DFT results

| Crystal | Symmetry | System | lab value | Theory | Remark | Formation energy [eV per atom] |
|---|---|---|---|---|---|---|
| GeS2Se2Zn2 | Fmm2 | - | - | DFT (r2SCAN) | - | -0.67 |
| BGd2NaS5 | I4/mcm | - | - | DFT-PBE | - | -1.41 |
| chalcopyrite CuGaS2 | - | - | - | r²SCANh | - | -0.76 |
| YbOCl | P4/nmm | - | YbOCl (R-3m): formation enthalpy = -3.324 eV/atom (powder, average of published experimental values) | DFT (r2SCAN) | - | -3.01 |
| Cu2NiO5Si | C2/m | - | - | r²SCAN+U | - | -1.65 |
| AsGeNa | P6_3mc | - | - | DFT (r2SCAN) | - | -0.36 |
| La3Sn4 | Cmcm | - | - | DFT (r2SCAN) | - | -0.86 |
| In3Rh | Pm-3m | - | - | PET-OMAD-S (machine-learned potential) | - | 0.00 |
| N5ScTa4 | R-3m | - | - | DFT (r2SCAN) | - | -1.49 |
| B4LuRu4 | P4_2/nmc | - | - | DFT-PBE | - | -0.42 |
| HfSSe | C2/m | freestanding sheet, 1-layer | - | DFT (LDA) | doubtful: it includes the strain energy of another functional's geometry | -1.51 |
| AlCuMg | P-62m | - | - | DFT (r2SCAN) | - | -0.14 |